DFT results

When CsInSe2 in C2/c is calculated with r2SCAN+rVV10, the shear modulus G is 10 GPa and the Young's modulus E is 26 GPa. We ran r2SCAN on ScMg$_2$Ag$_8$ in C2/m, No. 12 and found that its E$_{form}$ is -0.15 eV per atom. We ran r2SCAN+D4 on Te$_3$SeO$_8$ in P$\bar{1}$, No. 2 and found that its total magnetic moment per atom is 0.00 μB/atom. When Ta on La's site in amorphous La2Si2O7 (mean over sites) is calculated with HSE06 (remark: this method failed its lab check; a learned potential made the glass), the transition level ε(2+/0) measured from the VBM is 4.30 eV, the transition level ε(2+/0) measured down from the CBM is 1.54 eV, the transition level ε(+/-) measured from the VBM is 4.73 eV and the transition level ε(+/-) measured down from the CBM is 1.10 eV. When AlMo in C2/m, No. 12 is calculated with r2SCAN, the min. NN distance for Mo is 2.623 Å. We ran r2SCAN, from the optical spectrum on MgAl$_2$Si$_2$ in P$\bar{3}$m1, No. 164 and found that its ħω_p (Drude) is 1.99 eV. When yttrium oxyfluoride in P2$_1$/c, No. 14 is calculated with r2SCAN, the rms vibrational amplitude of yttrium along a single axis at T = 0 K is 0.034 Å, the rms vibrational amplitude of oxygen along a single axis at T = 0 K is 0.053 Å and the rms vibrational amplitude of fluorine along a single axis at T = 0 K is 0.066 Å. When trinickel silicide in Pm$\bar{3}$m, No. 221 ((110) biaxial strain, ε = -1%) is calculated with LDA, the density of states within about 0.2 eV of the Fermi energy is 0.515 states/eV per atom, the ⟨v$_F$⟩ is 1.549 10⁵ m/s, the elastic strain energy is 3.104 meV per atom and the mean in-plane stress σ$_∥$ (positive = tensile) is -4.920 GPa. We ran rev-vdW-DF2 on sylvanite AgAuTe$_4$ and found that its E$_{form}$ is -0.06 eV per atom. We ran r2SCAN+rVV10 on C$_{12}$H$_8$B$_2$Br$_2$O$_2$ in P2$_1$/c, No. 14 and found that its E$_{form}$ is -0.23 eV per atom. We ran r2SCAN+U on Na$_3$Li$_3$CoCl$_8$ in R$\bar{3}$m, No. 166 and found that its total magnetic moment per atom is 0.00 μB/atom. When the (01-11) surface of HfMnSb2 in P-3m1 is calculated with r2SCAN, the E$_{surf}$ is 0.85 J/m². We ran HSE06 on CsNpCl6 in R-3m and found that its calculated minimum direct band gap is 2.58 eV. We ran a hybrid's calculation of manganese's light (HSE06 ΔSCF on r2SCAN+U's structure, scaled to measurement) on Li$_2$ZnSiS$_4$ in I$\bar{4}$, No. 82 and found that its Mn²⁺ photoluminescence (PL) energy is 1.992 eV. We ran MACE-MPA-0 (machine-learned potential) on WCo$_3$Al$_2$ in P4/mmm, No. 123 and found that its Hill shear modulus is 117.7 GPa, its Young's modulus (Voigt–Reuss–Hill average) is 301.6 GPa, its elastic constant C$_{11}$ is 356.3 GPa, its elastic constant C$_{12}$ is 146.6 GPa, its elastic constant C$_{13}$ is 177.0 GPa and its elastic constant C$_{33}$ is 358.6 GPa. We ran MACE-MPA-0 (machine-learned potential) on Ti$_5$Ga in Cmmm, No. 65 and found that its lowest optical-branch frequency at the BZ center (negative for an imaginary mode) is 125.5 1/cm. We ran r2SCAN+rVV10 on the Mg(0001)/W-terminated WC(0001) (tungsten carbide structure) interface and found that its ideal work of separation (W$_{sep}$) is 2.55 J/m², its work of adhesion (lesser of the work of separation and twice the metal surface energy) is 1.33 J/m², its θ$_c$ is 0 ° and its metal–substrate distance is 2.49 Å. We ran r2SCAN with HSE06's shift on non-crystalline Si$_{0.56}$Ca$_{0.27}$B$_{0.11}$Al$_{0.06}$O$_{0.72}$N$_{0.62}$ (remark: a learned potential made the glass) and found that its calculated optical band gap (Tauc) is 5.120 eV and its n(633 nm) is 1.790. We ran r2SCAN on Zr$_4$CSb$_2$N in P$\bar{3}$m1, No. 164 and found that its CIELAB lightness is 76, its colour parameter a* is 4, its CIELAB b* (+ yellow, − blue) is 2 and its CIE 1976 a,b chroma is 5. We ran r2SCAN on BaAu in Fm-3m and found that its avg. Bader charge (Ba) is 1.26 e and its avg. Bader charge (Au) is -1.26 e. When the (101) surface of WRh2 in I41/amd (7.6 Å film) is calculated with HSE06, the density of states within about 0.2 eV of the Fermi energy is 0.538 states/eV per atom. When p-type carriers in potassium dimesoperiodate in P6$_3$/mmc, No. 194 is calculated with r2SCAN+SOC (remark: The holes are so heavy that they may hop rather than move in bands, which the calculation assumes), the Seebeck coefficient at 600 K and a carrier concentration of 1e+18 cm⁻³ is 735 μV/K, the Seebeck coefficient at 600 K and a carrier concentration of 1e+19 cm⁻³ is 537 μV/K, the Seebeck coefficient at 600 K and a carrier concentration of 1e+20 cm⁻³ is 338 μV/K and the Seebeck coefficient at 600 K and a carrier concentration of 1e+21 cm⁻³ is 135 μV/K. When Ba$_2$Mg$_3$In$_4$Al in P$\bar{4}$m2, No. 115 is calculated with r2SCAN, the 5p-projected electron count per Ba site in the occupied bands is 6.0, the E$_F$-referenced center of mass of the occupied Ba 5p partial DOS is -13.80 eV, the 5s-projected electron count per In site in the occupied bands is 1.4, the E$_F$-referenced center of mass of the occupied In 5s partial DOS is -5.36 eV, the 5p-projected electron count per In site in the occupied bands is 3.0 and the E$_F$-referenced center of mass of the occupied In 5p partial DOS is -1.80 eV. When CuPt2F12 in P-1 is calculated with r2SCAN+rVV10, the stiffness coefficient c$_{44}$ is 20.3 GPa, the stiffness coefficient c$_{55}$ is 21.0 GPa, the stiffness coefficient c$_{66}$ is 22.3 GPa, the stiffness coefficient c$_{14}$ is -4.8 GPa, the stiffness coefficient c$_{15}$ is -3.4 GPa and the stiffness coefficient c$_{16}$ is 1.9 GPa.